With r2SCAN+D4, we obtain for KLaTe2 (R-3m) a cell volume per atom of 38.8 Å3/atom. Measurements on it find a volume of 38.36 Å³/atom (diffraction). With r2SCAN+rVV10, we obtain for a NaF(100) (Fm-3m)/MgO(100) (Fm-3m) stack a work of separation of 0.317 J m⁻², a closest atomic contact across the interface of 2.36 angstrom and a potential step due to the interface dipole of -0.766 eV. With DFT-r2SCAN, we obtain for Ir2MoNi8 (P-1) a Mo 4d contribution to N(EF) in states per eV per Mo atom of 0.87, a Ni 3d contribution to N(EF) in states per eV per Ni atom of 0.97 and an Ir 5d contribution to N(EF) in states per eV per Ir atom of 0.86. With r2SCAN+rVV10, we obtain for AlAs2KRb2 (Ibam) an energy above hull (E_hull) of 0.0 meV per atom, an atomization energy per atom of 2.74 eV/atom and a calculated density of 3.35 g cm⁻³. With r2SCAN+rVV10, we obtain for NSSb (P2_1/c) a density-of-states mass md* for holes of 3.6 m_e, an effective density of states for holes at T = 300 K of 1.7e+20 cm^-3 and a splitting of the top two valence bands of 0.00 eV. Calculations on Br6PuSr2 (C2/m) with r2SCAN+rVV10 yield an electron effective mass parallel to the layers of 0.37 m_e, a DOS effective mass md* of the conduction band of 0.75 m_e, an effective conduction band density of states (300 K) of 1.6e+19 cm^-3, a separation between the lowest conduction band and the next one of the same spin of 0.46 eV, an absolute energy difference between the majority- and minority-spin conduction band edges of 0.45 eV and an effective hole mass of 5.1 m_e. With DFT-r2SCAN, we obtain for Hf on Al's site next to a vacancy of N in wurtzite AlN (P63mc) a binding energy (> 0 is attractive) for Hf_Al^1+ + V_N^2+ -> (Hf_Al-V_N)^3+ of -0.78 eV, a binding energy (> 0 is attractive) for Hf_Al^1+ + V_N^1+ -> (Hf_Al-V_N)^2+ of -0.32 eV, a binding energy (> 0 is attractive) for Hf_Al^1+ + V_N^0 -> (Hf_Al-V_N)^1+ of 1.05 eV, a binding energy (> 0 is attractive) for Hf_Al^1+ + V_N^1- -> (Hf_Al-V_N)^0 of 2.58 eV, a binding energy (> 0 is attractive) for Hf_Al^0 + V_N^1- -> (Hf_Al-V_N)^1- of 3.16 eV and a binding energy (> 0 is attractive) for Hf_Al^0 + V_N^2- -> (Hf_Al-V_N)^2- of 3.45 eV. With DFT-r2SCAN, we obtain for Ga3InN4 (Cm) an elastic tensor component C11 of 315 GPa, an elastic tensor component C12 of 100 GPa, an elastic tensor component C13 of 123 GPa, an elastic tensor component C22 of 310 GPa, an elastic tensor component C23 of 116 GPa and an elastic tensor component C33 of 295 GPa. Calculations on holes in Cu2S4TiZn (I-42m) with HSE06 with spin–orbit coupling yield a 300 K Seebeck coefficient when doped to 1e+18 carriers per cubic centimeter of 641 uV/K, a 300 K Seebeck coefficient when doped to 1e+19 carriers per cubic centimeter of 443 uV/K, a 300 K Seebeck coefficient when doped to 1e+20 carriers per cubic centimeter of 250 uV/K and a 300 K Seebeck coefficient when doped to 1e+21 carriers per cubic centimeter of 101 uV/K. With DFT-r2SCAN, we obtain for CrPt4Rh4 (I4/mmm) a B0 of 250 GPa. With DFT-r2SCAN, we obtain for the (001) surface of Ca5AuZn2 (I4/mcm) (ending in half a plane of Au over 2 Ca) a workfunction of 3.04 eV. Calculations on Au2Pd8Ta (C2/m) with DFT-r2SCAN yield a cell volume per atom of 15.5 Å3/atom. Calculations on B2MnRu5Y2 (P4/mbm) with DFT-r2SCAN yield a net magnetic moment μ of 0.23 Bohr magnetons per atom. With DFT-r2SCAN, we obtain for LaCuO3 (Pbcm) a per-atom electron population of the occupied La(5d) states of 1.1, a mean energy of the filled lanthanum 5d states measured from the valence band edge of -2.48 eV, a per-atom electron population of the occupied La(4f) states of 0.2, a mean energy of the filled lanthanum 4f states measured from the valence band edge of -1.32 eV, a per-atom electron population of the occupied Cu(3d) states of 9.0 and a mean energy of the filled copper 3d states measured from the valence band edge of -3.03 eV. Calculations on Ag6SeSF2 (P1) with DFT-r2SCAN yield an energy above hull (E_hull) of 17 meV per atom, an atomization energy per atom of 2.99 eV/atom and a calculated density of 7.07 g cm⁻³. With r2SCAN+rVV10, we obtain for Fm-3m Pb(111) on Pa-3 PdSb2(111) a closest atomic contact across the interface of 2.78 angstrom. Calculations on Hf3N6Nb2Zr (P-6m2) with rVV10 yield a near-Fermi-level density of states (DOS, window half-width ≈ 0.4 eV) of 0.358 states/eV per atom. Calculations on C4H10Bi (P2_1/c) with r2SCAN+rVV10 yield a zz component of the Bi electric-field-gradient tensor in its principal axis system of -45.7 ×10²¹ V/m², a Bi quadrupolar asymmetry parameter ηQ of 0.21, a Bi NQCC (absolute value) of 467 MHz and a highest nuclear quadrupole resonance frequency of bismuth of 77.5 MHz. With r2SCAN with spin–orbit coupling, we obtain for mobile electrons in AuCdRbS2 (Pcca) a (PF/τ)_max (300 K) of 4.7 ×10¹⁰ W/(m K² s), a (PF/τ)_max (600 K) of 14 ×10¹⁰ W/(m K² s) and a (PF/τ)_max (900 K) of 25 ×10¹⁰ W/(m K² s). Calculations on Lu2O4Sr (Pnma) with DFT-r2SCAN yield a static εr of 17.1. With TPSSh, we obtain for InGaAl2N3P (Ima2) (remark: doubtful: it includes the strain energy of another functional's geometry) a total-energy difference E − E(ordered Cm) of 14.46 meV per atom. With DFT-HSE06, we obtain for GaAlB2As3P (Pm) a mean nearest-neighbor distance dNN(P) of 1.976 angstrom and a mean nearest-neighbor distance dNN(As) of 2.147 angstrom. With DFT-r2SCAN, we obtain for RhAu4Zn5 (P4/mmm) a cell volume per atom of 15.1 Å3/atom. Calculations on Sr3Fe2RuO9 (P4/mmm) with r2SCAN+U yield a d(log moment)/d(log volume) of 0.20 and a K of 160 GPa.